Simulation summary

monoclinic WMoGeSi3 (space group Cm, No. 8), under biaxial strain of +1% in the (001) plane by revPBE → calculated band-gap energy 0.00 eV
rhombohedral AgBiHgI6 (space group R3, No. 146) by r2SCAN+rVV10 → calculated band-gap energy 1.64 eV
hexagonal AgTaSe2 (space group P6_3/mmc, No. 194) by HSEsol → calculated band-gap energy 0.07 eV
trigonal YbZn2P2 (space group P-3m1, No. 164) by HSE06 hybrid DFT → calculated band-gap energy 0.75 eV
UV2O6 (space group P-31m) by r2SCAN+U → calculated band-gap energy 0.28 eV
rock-salt YSb (space group Fm-3m, No. 225) by r2SCAN meta-GGA → calculated band-gap energy 0.00 eV
tetragonal LiGaAl (space group I4_1/amd, No. 141) by r2SCAN meta-GGA → calculated band-gap energy 0.00 eV
rhombohedral LiO3Br (space group R3m, No. 160) by GW (G₀W₀@LDA) → calculated band-gap energy 6.43 eV
TlPb2BrCl6 (space group C2/m) by HSE06 hybrid DFT → calculated band-gap energy 2.49 eV
rutile GeO2, under biaxial strain of +1% in the (001) plane by GW (G₀W₀@PBEsol) → calculated band-gap energy 3.53 eV [experimental value: unstrained GeO2 (rutile, P42/mnm): band gap = 4.6 eV (single crystal, spectroscopic ellipsometry)]
MgCdS2 (space group R3m) by HSE06@PBE → calculated band-gap energy 2.89 eV
rock-salt CsCl by HSE06@PBE → calculated band-gap energy 6.26 eV [experimental value: CsCl (CsCl type, Pm-3m): band gap = 8.3 eV (mostly low-temperature values)]
cuprite Cu2O, under biaxial strain of +1.5% in the (001) plane by GW (G₀W₀@LDA) → calculated band-gap energy 1.32 eV [experimental value: unstrained Cu2O (Pn-3m): band gap = 2.0 eV (bulk)]
triclinic Cd2HfCl6 (space group P-1, No. 2) by HSE06+D3 → calculated band-gap energy 2.71 eV
tetragonal RuCuAl4 (space group I422, No. 97) by GGA-PBE → calculated band-gap energy 0.00 eV
beta-Li3N (space group P6_3/mmc, No. 194), under uniaxial strain of +3% in the [1-100] direction, other dimensions fixed by GGA-PBEsol → calculated band-gap energy 1.18 eV [experimental value: unstrained Li3N (P6/mmm): band gap = 2.2 eV (300 K)]
tetragonal Al5PAs4 (space group I-4m2, No. 119) by GGA-PBEsol → calculated band-gap energy 1.31 eV
orthorhombic AuInZr2O6 (space group Pmm2, No. 25) by HSE06@PBE → calculated band-gap energy 2.01 eV
hexagonal SrCdSi (space group P-6m2, No. 187) by GGA-PBEsol → calculated band-gap energy 0.00 eV
tetragonal CaFeO2 (space group I4_1/amd, No. 141) by HSE06 hybrid DFT → calculated band-gap energy 3.14 eV
tetragonal Rb4SbBr (space group P4/mmm, No. 123) by r2SCAN+rVV10 → calculated band-gap energy 0.29 eV
orthorhombic NbO2I (space group Ama2, No. 40) by DD-r2SCANH with spin-orbit coupling → calculated band-gap energy 1.88 eV
orthorhombic FeS2 by optB88-vdW → calculated band-gap energy 1.08 eV
orthorhombic SrGa2IBr5 (space group P2_12_12_1, No. 19) by HSE06 hybrid DFT → calculated band-gap energy 4.20 eV